Computed values

[r²SCAN shifted to the HSE06 gap] BaAg2TiS4 (space group I222): static refractive index n(0) = 2.61, ε_inf = 6.80, real part of the complex refractive index at 589 nm = 2.83, Δn(λ → ∞) = 0.030, 589 nm birefringence = 0.369, direct absorption onset at α = 1 μm⁻¹ = 1.28 eV
[r²SCAN+rVV10 shifted to the HSE06 gap] C11H15ClN2O3S (space group P-1): static refractive index n(0) = 1.73, ε_inf = 2.98, real part of the complex refractive index at 589 nm = 1.76, Δn(λ → ∞) = 0.248, 589 nm birefringence = 0.297, Abbe number = 25
[r²SCAN+U shifted to the HSE06 gap] Sr2Y4Cu2Fe2O13 (space group C2/c): static refractive index n(0) = 2.08, ε_inf = 4.31, real part of the complex refractive index at 589 nm = 2.17, Δn(λ → ∞) = 0.138, 589 nm birefringence = 0.200, Abbe number = 13
[r²SCAN+U shifted to the HSE06 gap] olivine Co2SiO4: static refractive index n(0) = 1.83, ε_inf = 3.34, real part of the complex refractive index at 589 nm = 1.86, Δn(λ → ∞) = 0.032, 589 nm birefringence = 0.034, Abbe number = 43 [lab value: Co2SiO4 (beta (modified spinel), Imma): refractive index 1.95 (at 589 nm, greatest principal value)]
[r²SCAN shifted to the HSE06 gap] Ag2Mg3F8 (space group No. 12): static refractive index n(0) = 1.46, ε_inf = 2.14, real part of the complex refractive index at 589 nm = 1.47, Δn(λ → ∞) = 0.005, 589 nm birefringence = 0.006, Abbe number = 74
[r²SCAN shifted to the HSE06 gap] MgCdO2 (space group Cm): static refractive index n(0) = 1.90, ε_inf = 3.61, real part of the complex refractive index at 589 nm = 2.01, Δn(λ → ∞) = 0.025, 589 nm birefringence = 0.022, direct absorption onset at α = 1 μm⁻¹ = 2.46 eV
[r²SCAN+rVV10 shifted to the HSE06 gap] LiUI4Br2 (space group No. 12): static refractive index n(0) = 2.21, ε_inf = 4.89, real part of the complex refractive index at 589 nm = 2.70, Δn(λ → ∞) = 0.187, 589 nm birefringence = 0.469, direct absorption onset at α = 1 μm⁻¹ = 2.03 eV
[r²SCAN shifted to the HSE06 gap] 21H-SiC: static refractive index n(0) = 2.50, ε_inf = 6.24, real part of the complex refractive index at 589 nm = 2.57, Δn(λ → ∞) = 0.029, 589 nm birefringence = 0.036, direct absorption onset at α = 1 μm⁻¹ = 4.41 eV [lab value: SiC (6-layer polytype, P63mc): size of the birefringence 0.043 (at 589 nm, Thibault's sodium-light value); SiC (6H, P63mc): refractive index 2.77; SiC (phase not stated): electronic permittivity 6.52 (300 K)]
[r²SCAN+U shifted to the HSE06 gap] CsAgFeF6 (space group Pnma): static refractive index n(0) = 1.68, ε_inf = 2.83, real part of the complex refractive index at 589 nm = 1.81, Δn(λ → ∞) = 0.233, 589 nm birefringence = 0.433, direct absorption onset at α = 1 μm⁻¹ = 2.48 eV
[r²SCAN shifted to the HSE06 gap] Sr3H5At (space group No. 63): static refractive index n(0) = 2.06, ε_inf = 4.22, real part of the complex refractive index at 589 nm = 2.14, Δn(λ → ∞) = 0.021, 589 nm birefringence = 0.032, Abbe number = 17
[r²SCAN shifted to the HSE06 gap] K3Np(PO4)2 (space group No. 11): static refractive index n(0) = 1.65, ε_inf = 2.72, real part of the complex refractive index at 589 nm = 1.66, Δn(λ → ∞) = 0.014, 589 nm birefringence = 0.017, Abbe number = 63
[r²SCAN shifted to the HSE06 gap] ScInF4 (space group No. 15): static refractive index n(0) = 1.77, ε_inf = 3.14, real part of the complex refractive index at 589 nm = 1.83, Δn(λ → ∞) = 0.074, 589 nm birefringence = 0.107, Abbe number = 19